DFT results

Compound & Space group & Case & Functional & Cell volume per atom [Å³/atom] & experimental value \\
\hline
Ac₂Cu & R3̄m & - & DFT (PBE) & 35.9 & - \\
C3H2N2Cl12 & P1 & - & PBE+D3 & 23.8 & - \\
A-site-ordered perovskite Cu₃Mn₄ThO₁₂ & - & - & r2SCAN meta-GGA & 9.9 & volume = 9.96 Å³/atom (diffraction) \\
Mg2SnGeO6 & Cm & -0.8% biaxial strain in the (100) plane & rigid-ion Morse (force field) & 11.8 & - \\
TaRuCo₂ & P4/mmm & - & DFT (PBE) & 13.0 & - \\
YHfN₂ & Fd3̄m & - & r2SCAN meta-GGA & 12.9 & - \\
Ba₂MgWS₆ & Fm3̄m & - & DFT-LDA & 21.9 & - \\
Ba₂Fe₃NiAs₄ & P1̄ & - & r2SCAN meta-GGA & 21.0 & - \\